At the r²SCAN+rVV10 level, the (11$\bar{2}$0) face of gamma-In$_{2}$Se$_{3}$ (space group P6$_{1}$) (outermost layer Se, subsurface Se and In$_{6}$Se$_{6}$) shows a displacement of surface selenium atoms away from the middle of the slab of -0.03 angstrom.
According to r²SCAN+U, YMgFe$_{2}$O$_{6}$ (space group P1) has a DOS effective mass m$_{d}$* of the conduction band of 2.4 m_0, an effective DOS N$_{c}$ (T = 300 K) of 9.4e+19 cm^-3, an energy offset of the next same-spin conduction band of 1.41 eV, an absolute energy difference between the majority- and minority-spin conduction band edges of 0.02 eV, a m$_{h}$ of 1.8 m_0 and a hole density-of-states effective mass of 2.6 m_0.
According to DFT-r2SCAN, BP (space group P63mc) has an E$_{form}$ of -0.48 eV/atom. In experiments on BP (F-43m), the formation enthalpy is -115 kJ/mol (from β-rhombohedral boron and white phosphorus, at 298 K, by fluorine combustion calorimetry).
At the DFT-r2SCAN level, Sc$_{3}$NiPd$_{2}$Ga$_{3}$ (space group P$\bar{6}$2m) shows a main component V$_{zz}$ of the EFG tensor at Sc of 1.17 ×10²¹ V/m², an EFG asymmetry parameter η at the Sc site of 0.19, a Sc NQCC (absolute value) of 6.23 MHz, a highest NQR transition frequency for Sc of 1.33 MHz, a main component V$_{zz}$ of the EFG tensor at Ni of 4.21 ×10²¹ V/m² and an EFG asymmetry parameter η at the Ni site of 0.00.
According to DFT-r2SCAN, Nb$_{2}$Ni$_{3}$B$_{2}$ (space group Cmmm) has a C$_{11}$ of 372 GPa, a C$_{12}$ of 163 GPa, a C$_{13}$ of 203 GPa, a C$_{22}$ of 401 GPa, a C$_{23}$ of 176 GPa and a C$_{33}$ of 343 GPa.
According to r²SCAN+U+rVV10 shifted to the HSE06 gap, Cr3SeBr7 (space group P3m1) has a refractive index in the long-wavelength limit of 2.31, a high-frequency dielectric constant of 5.32, a n(589 nm) of 2.52, a birefringence in the long-wavelength limit of 0.126, a Δn(589 nm) of 0.177 and a direct absorption onset at α = 1 μm⁻¹ of 2.64 eV.
According to r²SCAN+rVV10 with HSE06 band edges, F-43m AlAs(110) on F-43m GaP(110) has a valence band lineup (film measured from the substrate) of 0.03 eV.
According to DFT-r2SCAN, LaTiO$_{2}$N (space group Imma) has an E$_{form}$ of -2.94 eV/atom.
At the DFT-r2SCAN level, Th$_{3}$As$_{3}$Te (space group R3c) shows a cell volume per atom of 26.5 A^3/atom.
At the DFT-r2SCAN level, RbK2AsO4 (space group I-42m) shows a main component V$_{zz}$ of the EFG tensor at O of 12.1 ×10²¹ V/m², an EFG asymmetry parameter η at the O site of 0.18, an O NQCC (absolute value) of 7.49 MHz and a highest NQR transition frequency for O of 2.23 MHz.
According to r²SCAN, for the best-conducting or the mean polarisation, Ca$_{4}$MgIr (space group F$\bar{4}$3m) has a lowest plasmon energy ħω_p (highest-conductivity or averaged polarization) of 9.87 eV.
According to r²SCAN+U, CrO (space group Cccm) (at 300 K) has a frequency below which phonons contribute 50% of κ$_{L}$ of 92 cm⁻¹ and a frequency below which phonons contribute 90% of κ$_{L}$ of 212 cm⁻¹.
According to DFT (LDA), W$_{3}$Cr (space group Cmmm) has a D(E) averaged from about 0.2 eV below to about 0.2 eV above E$_{F}$ of 0.641 states/eV per atom and an average electron speed at the Fermi level of 5.464 10⁵ m/s.
According to r²SCAN+U, CoMnPa$_{2}$O$_{8}$ (space group I$\bar{4}$) has a net magnetic moment μ of 0.00 μB per atom.
According to r²SCAN+D3(BJ), MgZnS$_{2}$ (space group I$\bar{4}$2d) has an E$_{form}$ of -1.36 eV/atom.
According to DFT-PBEsol, MnVCo$_{6}$Si$_{4}$ (space group C2/m) has a polycrystalline longitudinal elastic wave velocity v$_{l}$ of 6.829 km/s, a transverse sound velocity v$_{t}$ of the polycrystalline aggregate of 3.409 km/s and an elastic Debye temperature θ$_{D}$ of 515.5 K.